Simulation summary

According to r²SCAN+rVV10, orthorhombic Ac₂MgTe₇ (space group #65) has a smallest principal value of ħω_p of 0.45 eV, a solar absorption efficiency of a flat surface of 46 %, a quasi-static Q_LSPR (−ε1/ε2) at 555 nm of 0.46, a reflectivity at 555 nm of 61 % and a variation of reflectance R with polarisation at 555 nm of 55 points.
At the DFT (r2SCAN) level, monoclinic CuCl₂ (space group #14) shows a magnetic moment per atom of 0.00 μB/atom.
At the DFT (LDA) level, Rb4I3F (space group Pm-3m) (remark: doubtful: the cell and its end members may not have kept one structure) shows a ΔE_mix vs. Fm-3m RbI and Fm-3m RbF of 167.9 meV/atom.
At the PBEsol with the coupling to phonons level, hexagonal LiTc₂Rh₃ (space group #187) shows a Sommerfeld constant γ of 25.50 mJ/(mol K²).
According to DFT (r2SCAN), CaNi2Ge (space group P63/mmc) has a shear modulus of elasticity of 40 GPa and a Young modulus of 104 GPa.
According to r²SCAN+rVV10, tetragonal PbAlI₅ (space group #82) has a volume of 41.4 Å3/atom.
At the DFT (r2SCAN) level, CsMgNpS3 (space group Cmcm) shows an enthalpy of formation of -1.83 eV per atom.
According to r²SCAN+U, monoclinic MnU₂O₆ (space group #12) has a ρ of 9.21 g/cc.
According to DFT (r2SCAN), alpha-KHF₂ has a me* of 0.57 m_0.
According to PET-MAD-S 1.6 (machine-learned potential), rhombohedral LaOF (space group R-3m) has a κl,avg (300 K) of 7.005 W/(m K), a κph(300 K) perpendicular to the c axis of 7.974 W/(m K), a c-axis phonon thermal conductivity κph at room temperature of 5.069 W/(m K) and an isotopically pure lattice thermal conductivity κ_pure at room temperature, averaged over x, y and z of 7.006 W/(m K).
At the DD-r²SCANH with spin-orbit coupling level, orthorhombic SrAl₂O₄ (space group #62) shows a smallest vertical gap relative to the band gap Eg, both from DD-r2SCANH of 0.00 eV.
At the DFT (r2SCAN) level, orthorhombic CaLaAg (space group #62) shows a volume of 30.3 Å3/atom.
At the DFT (PBE) level, Sc2Al3C3N (space group P63/mmc) shows a magnetic moment per atom of 0.00 μB/atom.
Experimentally, RbBr (rock salt, Fm-3m) at ambient pressure has a band gap of 7.2 eV (mostly low-temperature values). According to GW (G₀W₀@PBE), rock salt RbBr (space group #225) (under 4.5 GPa pressure) has a theoretical energy band gap of 7.22 eV.
According to hybrid DFT (HSE06), Sr3Cu2(CN2)N2 (space group P-4m2) has a theoretical energy band gap of 1.34 eV.
According to DFT (r2SCAN), orthorhombic RbMgPt₄ (space group #65) has an enthalpy of formation of -0.31 eV per atom.
At the HSEsol level, Cs2NaBiO3 (space group R3m) shows a theoretical energy band gap of 3.66 eV.
In the lab, VFeSb (F-43m) at ambient pressure shows a thermal conductivity of 13 W/(m K) (300 K). According to DFT (PBEsol), cubic VFeSb (under 2 GPa pressure) has a lowest q = 0 optical phonon frequency ν_opt (minus sign if imaginary) of 228.2 1/cm, a κl,avg (300 K) of 25.62 W/(m K) and an isotopically pure lattice thermal conductivity κ_pure at room temperature, averaged over x, y and z of 25.91 W/(m K).
According to MACE-MPA-0 (machine-learned potential), CuAl2-type CuIn₂ (space group #140) has a lowest q = 0 optical phonon frequency ν_opt (minus sign if imaginary) of 60.80 1/cm.
According to PET-OMat-S (machine-learned potential), monoclinic CuAgPdSn (space group #4) (SL with (m, n) = (2, 2)) has a polycrystalline shear modulus in the Voigt-Reuss-Hill approximation of 28.47 GPa, a VRH-averaged elastic modulus E of 78.37 GPa, a ν (Hill average) of 0.376, a longitudinal sound velocity vl (polycrystalline) of 3.818 km s⁻¹, a transverse wave speed cT in a polycrystalline solid of 1.700 km s⁻¹ and a Debye temperature ΘD from the average sound velocity of 223.4 K.
According to DFT (r2SCAN), orthorhombic ThIrC₂ (space group #38) has a ρ of 12.62 g/cc, an energy above the convex hull of competing phases of 196 meV/atom, a cohesive energy per atom of 7.42 eV per atom and a total DOS at the Fermi energy of 0.43 per eV per atom.
According to r²SCAN+rVV10, TiB2O5 (space group Amm2) has a magnetic moment per atom of 0.00 μB/atom.
According to DFT (r2SCAN), cubic KLiZrF₆ (space group #216) has a ρ of 3.12 g/cc, an energy above the convex hull of competing phases of 48 meV/atom and a cohesive energy per atom of 5.14 eV per atom.
At the HSE06+D3 level, monoclinic Pb₂HgO₂Cl₂ (space group #12) shows a volume of 21.1 Å3/atom.
At the DFT (r2SCAN) level, MgWO4·2H2O (space group P21/c) shows an energy gain on self-trapping of an excess electron of 1.13 eV, a self-trapped electron level depth of 2.44 eV and an energy level below the CBM of an electron self-trapped on W of 2.44 eV.
According to DFT (PBEsol), VFeP (space group F-43m) has a lowest q = 0 optical phonon frequency ν_opt (minus sign if imaginary) of 307.6 1/cm and a signed birefringence (nε − nω) of 0.000.
At the DFT (r2SCAN) level, hexagonal LiPt₂Be (space group #187) shows a ρ of 12.94 g/cc, an energy above the convex hull of competing phases of 154 meV/atom, a cohesive energy per atom of 4.77 eV per atom and a total DOS at the Fermi energy of 0.36 per eV per atom.
When MgGeO3 (Pbca) is measured, the optical gap is 5.68 eV (polycrystal, 295 K, diffuse reflectance). At the hybrid DFT (HSE06) level, clinopyroxene MgGeO₃ shows a theoretical smallest direct band-gap energy Eg,dir of 4.75 eV.
Measurements on NaHSO4·H2O (Cc) find a formation enthalpy of -339.2 kcal/mol for NaHSO4(H2O) (298 K). According to DFT (PBE), matteuccite (NaHSO₄·H₂O) has an enthalpy of formation of -1.36 eV per atom.
At the r²SCAN+rVV10 level, monoclinic Mn(SeO₃)₂ (space group #14) shows a magnetic moment per atom of 0.00 μB/atom.
At the r²SCAN with spin-orbit coupling, self-consistent level, FeIr3 (space group Pm-3m) shows a magnetic anisotropy constant K (r²SCAN, self-consistent) of -22.58 MJ/m³ and a self-consistent r2SCAN magnetic anisotropy energy per magnetic atom of -7.768 meV.
At the DFT (PBEsol) level, Ti2CGa MAX phase (space group P63/mmc) shows a room-temperature resistivity of 13.5 micro-ohm cm.